Computed values

HSE06, corrected for spin-orbit coupling gives skutterudite rhodium triantimonide a ΔHf of -0.6 eV atom⁻¹. Measurements on it find a formation enthalpy of -140 kJ/mol (by direct synthesis calorimetry).
DFT-r2SCAN predicts that cubic VWCr2 [F-43m, no. 216] has a ΔHf of 0.1 eV atom⁻¹.
DFT-PBEsol gives triclinic Ru4Os5Ga3Al3Si9 [P-1, no. 2] a ΔHf of -0.5 eV atom⁻¹.
DFT-PBEsol predicts that tetragonal Zr11Ge5O32 [P-4, no. 81] has a ΔHf of -3.0 eV atom⁻¹.
r2SCAN+rVV10, corrected for spin-orbit coupling predicts that pseudo-hollandite TlCr5Se8 has a ΔHf of -0.8 eV atom⁻¹.
r2SCAN+rVV10 gives monoclinic Cs2MgZn2Se4 [C2/m, no. 12] a ΔHf of -1.2 eV atom⁻¹.
DFT-r2SCAN predicts that Ag2GaBSe4 [I-4] has a ΔHf of -0.3 eV atom⁻¹.
DFT-r2SCAN predicts that BaNb2O6 [P4] has a ΔHf of -3.1 eV atom⁻¹.
r2SCAN+rVV10 gives C14H12B2F8N2O2 [P21/c] a ΔHf of -0.9 eV atom⁻¹.
r2SCAN+U gives Tutton salt Rb2Co(SeO4)2·6H2O a ΔHf of -1.2 eV atom⁻¹.
DFT-HSE06 predicts that orthorhombic Rb3CuTiS4 [C222_1, no. 20] has a ΔHf of -1.3 eV atom⁻¹.
DFT-r2SCAN predicts that triclinic Rh3IrCu [P-1, no. 2] has a ΔHf of 0.0 eV atom⁻¹.
DFT-r2SCAN gives Ca3V2O7 [I4/mmm] a ΔHf of -3.1 eV atom⁻¹.
DFT-r2SCAN gives orthorhombic MgPd2Zn [Cmmm, no. 65] a ΔHf of -0.7 eV atom⁻¹.
PET-OMat-S (machine-learned potential) gives TiCr2TaC2 [P63/mmc] a ΔHf of -0.3 eV atom⁻¹.
MACE-MPA-0 (machine-learned potential) predicts that orthorhombic yttrium indium oxide [Pna2_1, no. 33] has a ΔHf of -2.7 eV atom⁻¹.